Calculated properties

GGA-PBE run on ordered CdS0.5Se0.5 (P-4m2, tetragonal), ε_biax = -2.4% in the (001) plane finished: theoretical energy band gap = 0.67 eV
r2SCAN meta-GGA run on CdPd(CN)6 (Fm-3m) finished: mass per unit volume = 1.89 g/cm³, signed distance to the hull of all other phases (positive above) = 529 meV/atom, cohesion energy = 5.23 eV/atom [observed: density 1.92 g/cm³ (cubic Prussian blue analog)]
r²SCAN+U run on CaSiF6 (R-3, rhombohedral) finished: enthalpy of formation = -3.79 eV/atom [observed: CaSiF6 (tetragonal): formation enthalpy -2824 kJ/mol, or -3.659 eV/atom (298.15 K)]
HSE (25% exact exchange in Si, 33% in Ge) defect energies in mass action run on silicon alloyed with 10% germanium and grown at 900 °C with 10^19.9 aluminum atoms per cubic centimeter finished: log10 hole carrier concentration (cm-3) = 19.90, supersaturation expressed as a chemical potential difference = 0.285 eV
r²SCAN+U run on double perovskite Sr2CuWO6 finished: mass per unit volume = 6.93 g/cm³
r2SCAN meta-GGA run on CuVO4 (C2/c, monoclinic) finished: volume per atom = 14.9 A^3/atom
GGA-PBEsol run on CaPb2Bi2 (P-3m1, trigonal) finished: frequency of the lowest Γ-point optical mode (negative values denote imaginary frequencies) = 25.66 cm^-1
r2SCAN meta-GGA run on ThPd (Cmcm, orthorhombic) finished: volume per atom = 24.7 A^3/atom [observed: ThPd (Pnma): volume 24.25 Å³/atom (diffraction)]
r2SCAN meta-GGA run on ThNiP (P6_3/mmc, hexagonal) finished: mass per unit volume = 9.69 g/cm³, cohesion energy = 5.96 eV/atom, electronic DOS g(E_F) = 0.769 per eV per atom
r2SCAN meta-GGA run on La2NiRhO6 (P21/c) finished: enthalpy of formation = -2.44 eV/atom
r2SCAN meta-GGA run on RaV2H6 (Fd-3m, cubic) finished: current spin polarization along the optimal direction = 0.0 %, maximum altermagnetic spin splitting = 0.00 eV, average altermagnetic (AM) splitting of opposite-spin bands = 0.000 eV, energy by which the lowest altermagnetic ordering is favored over its best non-AM competitor = 0.0 meV per magnetic atom
PBE run on Zr on nitride planes Al·Al·Al·Al·Al·Al·Ga·Ga·Ga on GaN at −1.5% strain, In in channel plane 2 (remark: planes in order from the GaN) finished: 2DEG density = 9.72 10¹²/cm², barrier height (mean) = 1.71 eV, smallest buckling of any nitride plane = 0.60 Å, 2DEG depth = 3.86 Å, intersubband spacing = 0.937 eV
r2SCAN meta-GGA run on K4Mn3H2S6 (C2, monoclinic) finished: max. atomic moment = 4.08 μ_B, saturation magnetisation μ_0M_s = 0.18 T, energy advantage of parallel spin alignment over the best alternative arrangement = -385 meV per magnetic atom
G0W0 with spin-orbit coupling run on CsAuF3 (I4/mmm, tetragonal) finished: theoretical energy band gap = 1.65 eV
r2SCAN meta-GGA run on SnSi4C5 (Cm), neutral C vacancy (site 4 of 5), 30-atom cell finished: largest atomic spin magnetic moment = 0.205 μ_B
r²SCAN+rVV10 run on KVF6 (R-3, rhombohedral) finished: volume per atom = 13.3 A^3/atom
GGA-PBEsol run on half-Heusler HfPtGe (F-43m), +2% biaxial strain in the (110) plane, other dimensions held finished: E(ε) − E(0) = 15.42 meV/atom, avg. in-plane stress (+ = tension) = 6.799 GPa
PBE+D3(BJ) run on MoReS4 (Cm, monoclinic), 2D sheet, 1L finished: cleavage energy E_cl = 0.58 J/m2
DFT-LDA run on NbW3 (Pm-3m) finished: near-Fermi-level density of states (DOS, window half-width ≈ 0.2 eV) = 1.421 states/eV per atom, avg. Fermi velocity v_F = 3.545 10⁵ m/s
EAM (force field) run on fluorite-type Al2Cu (Fm-3m, cubic), ε_biax = +3% in the (001) plane finished: frequency of the lowest Γ-point optical mode (negative values denote imaginary frequencies) = 247.0 cm^-1
PET-OMat-S+D3(BJ) (machine-learned potential) run on In5GaSe4S2 (Cm, monoclinic), 2D sheet, 2L finished: cleavage energy E_cl = 0.31 J/m2
HSE06 hybrid DFT run on PbBi2Po2Te2 (R-3m, rhombohedral) finished: theoretical lowest direct bandgap = 0.60 eV
GGA-PBEsol run on InAl2PAs2 (I-4m2, tetragonal) finished: frequency of the lowest Γ-point optical mode (negative values denote imaginary frequencies) = 62.17 cm^-1
G₀W₀@r²SCAN run on LaAlO3 (I4/mcm) finished: minimum direct G0W0 band gap (r2SCAN starting point) = 5.49 eV, r2SCAN-based G0W0 direct–fundamental gap difference = 0.02 eV [observed: LaAlO3 (perovskite, R-3c): band gap 5.6 eV]
r²SCAN+rVV10 run on SnI3 (R-3, rhombohedral) finished: mass per unit volume = 5.20 g/cm³, signed distance to the hull of all other phases (positive above) = 82 meV/atom, cohesion energy = 2.32 eV/atom
GGA-PBE run on Rb2Cu2TiS4 (P4_2/mcm, tetragonal) finished: enthalpy of formation = -1.07 eV/atom
r2SCAN meta-GGA run on La3Pt8 (P-4m2, tetragonal) finished: volume per atom = 21.1 A^3/atom
r2SCAN meta-GGA run on Ba3Co2Si2F4 (I4/mmm, tetragonal), NM calculation finished: volume per atom = 19.3 A^3/atom
MACE-MPA-0 (machine-learned potential) run on CsCl-type YZn, uniaxially strained by +1.5% along [001] finished: E(ε) − E(0) = 0.907 meV/atom, uniaxial normal stress (compression negative) = 0.835 GPa
PET-OMAD-S (machine-learned potential) run on L12 LiAl3 finished: volume per atom = 16.0 A^3/atom
GGA-PBE run on Pb2SnTiO6 (Pmm2, orthorhombic), shear strain of +2.25% between the [100] and [001] directions (remark: doubtful) finished: directional harmonic mean hole mass ⟨1/m_h*⟩⁻¹ = 0.691 m0
r²SCAN+U run on NaMn4O8 (P42/m) finished: enthalpy of formation = -1.93 eV/atom